Computed values

In3 Nb1 Zr4 in I4/mcm, #140 was studied in DFT-r2SCAN, where its energy above hull (E_hull) equals 27 meV/atom, its cohesive energy (E_coh) equals 4.87 eV atom⁻¹, its DOS(E_F) equals 0.57 per eV per atom, its bare Sommerfeld coefficient equals 10.80 mJ/(mol K²) and its ρ_calc equals 7.56 g/cc. Within PBEsol+DMFT, In1 Pd1 Ti1 in P-62m, #189 is found to have a Sommerfeld parameter γ of 8.556 mJ/(mol K²). Within PBEsol+DMFT, γ′-Ni₄N (+2.4% biaxial strain in (001), no Poisson relaxation) is found to have a Sommerfeld parameter γ of 30.055 mJ/(mol K²). Within DFT-r2SCAN, Ru3 Ta1 Ti2 in P4/mmm, #123 is found to have an energy above hull (E_hull) of 16 meV/atom, a cohesive energy (E_coh) of 6.73 eV atom⁻¹, a DOS(E_F) of 0.42 per eV per atom, a bare Sommerfeld coefficient of 5.94 mJ/(mol K²), a ρ_calc of 10.82 g/cc and a ΔE_f with SOC of -0.694 eV atom⁻¹. Bi1 Mg2 Sn1 in P1, #1 was studied in r2SCAN+rVV10, where its energy above hull (E_hull) equals 93 meV/atom, its cohesive energy (E_coh) equals 2.56 eV atom⁻¹, its DOS(E_F) equals 0.05 per eV per atom, its bare Sommerfeld coefficient equals 0.48 mJ/(mol K²), its ρ_calc equals 5.48 g/cc and its ΔE_f with SOC equals -0.138 eV atom⁻¹. Within DFT-r2SCAN, As1 Ga1 is found to have a constant-volume heat capacity at 50 K of 13.2 J/(mol K), a constant-volume heat capacity at 100 K of 29.2 J/(mol K), a constant-volume heat capacity at 200 K of 42.6 J/(mol K), a constant-volume heat capacity at 298 K of 46.4 J/(mol K), a constant-volume heat capacity at 600 K of 49.0 J/(mol K) and a constant-volume heat capacity at 1000 K of 49.6 J/(mol K). Measurements on it find a heat capacity of 50.6 J/(mol K) (zincblende, 300 K). In1 Pd3 Sn2 in P-6m2, #187 was studied in PBEsol+DMFT, where its Sommerfeld parameter γ equals 5.862 mJ/(mol K²). Al5 Zn1 in Cm, #8 was studied in DFT-r2SCAN, where its energy above hull (E_hull) equals 60 meV/atom, its cohesive energy (E_coh) equals 3.18 eV atom⁻¹, its DOS(E_F) equals 0.38 per eV per atom, its bare Sommerfeld coefficient equals 5.40 mJ/(mol K²) and its ρ_calc equals 3.50 g/cc. Within DFT-r2SCAN, Mg1 Pd3 in Fm-3m, #225 is found to have an energy above hull (E_hull) of 43 meV/atom, a cohesive energy (E_coh) of 3.93 eV atom⁻¹, a DOS(E_F) of 0.27 per eV per atom, a bare Sommerfeld coefficient of 2.52 mJ/(mol K²) and a ρ_calc of 9.30 g/cc. Within DFT-r2SCAN, Au1 C1 La2 Ni1 in P4/mmm, #123 is found to have an energy above hull (E_hull) of 38 meV/atom, a cohesive energy (E_coh) of 5.22 eV atom⁻¹, a DOS(E_F) of 0.78 per eV per atom, a bare Sommerfeld coefficient of 9.20 mJ/(mol K²), a ρ_calc of 8.56 g/cc and a ΔE_f with SOC of -0.517 eV atom⁻¹. LaCuO3 in R-3c was studied in PBEsol+DMFT, where its Sommerfeld parameter γ equals 3.660 mJ/(mol K²). Ir1 La5 S4 in I4/mmm, #139 was studied in r2SCAN+rVV10, where its energy above hull (E_hull) equals 20 meV/atom, its cohesive energy (E_coh) equals 6.21 eV atom⁻¹, its DOS(E_F) equals 0.62 per eV per atom, its bare Sommerfeld coefficient equals 14.6 mJ/(mol K²), its ρ_calc equals 6.60 g/cc and its ΔE_f with SOC equals -2.094 eV atom⁻¹. In4 Sr1 in C2/m, #12 was studied in DFT-r2SCAN, where its energy above hull (E_hull) equals 0.0 meV/atom, its cohesive energy (E_coh) equals 2.68 eV atom⁻¹, its DOS(E_F) equals 0.32 per eV per atom, its bare Sommerfeld coefficient equals 3.80 mJ/(mol K²) and its ρ_calc equals 6.38 g/cc. Within PBEsol+DMFT at 600 K, paramagnetic, perovskite SrVO₃ is found to have a DMFT quasiparticle mass enhancement m*/m_b of 1.65, a Sommerfeld coefficient γ per formula unit from DMFT of 7.8 mJ/(mol K²), a largest equal-time local moment along one axis in DMFT of 1.58 μB, a largest long-lived local moment of the paramagnet along a single axis from dynamical mean-field theory of 0.39 μB and a paramagnetic DFT+DMFT gap of 0.0 eV. Measurements on SrVO3 (Pm-3m) find a Sommerfeld coefficient of 8.2 mJ/(mol K²) (from about 0.5 to 20 K, by heat-pulse calorimetry, on a polycrystal). Se2 V5 in I4/mmm, #139 (sheared by +4.5% between the [100] and [001] axes) was studied in PBEsol+DMFT, where its Sommerfeld parameter γ equals 18.515 mJ/(mol K²). GeSi3 in Cmcm was studied in DFT-r2SCAN, where its lowest ω_opt(Γ) (< 0 if imaginary) equals 79.70 cm^-1, its linear CTE α_avg (300 K) equals 3.492 ppm/°C, its overall Grueneisen parameter (T = 300 K) equals 0.579, its molar heat capacity at constant pressure and 300 K equals 82.40 J/(mol K) and its entropy at 298.15 K equals 86.32 J/(mol K).